First-principles data

Formula; Symmetry; Case; Theory; Volume per atom [Å³/atom]; observed
ordered Mg₀.₅Hg₀.₅GeP₂; I-4, #82; -; MS-PBEl; 22.4; -
barium copper ruthenium fluoride BaCuRuF₇; Cc, #9; -; DFT-r2SCAN; 13.4; -
intermetallic Ta₂Co₂Al; P4/mbm, #127; -; DFT-r2SCAN; 14.4; -
tin vanadium oxide SnVO₄; P2/c, #13; -; DFT-HSE06; 10.7; -
cesium nickel oxide CsNiO₂; Cmce, #64; -; r²SCAN+U; 21.9; -
K2NiF4-type SnBa₂O₄; -; -; mBEEF; 16.6; volume = 16.17 Å³/atom (diffraction)
intermetallic IrIn₆; P4/mmm, #123; under biaxial strain of -3% in the (110) plane; DFT-r2SCAN; 23.5; -
CaGa2S4; P21/c; -; DFT-HSE06; 23.0; volume = 22.55 Å³/atom (270 K, diffraction)
manganese aluminum silicide Mn₂Al₃Si₂; Cm, #8; -; DFT-r2SCAN; 13.2; -
sodium protactinium chloride NaPaCl₆; R-3, #148; -; r²SCAN+rVV10; 28.0; -
vanadium tungsten silicide V₁₂WSi₃; Pmmm, #47; -; DFT-r2SCAN; 13.1; -
sodium zinc gallium oxide NaZn₂GaO₄; I-42m, #121; -; PBEsol+U; 12.3; -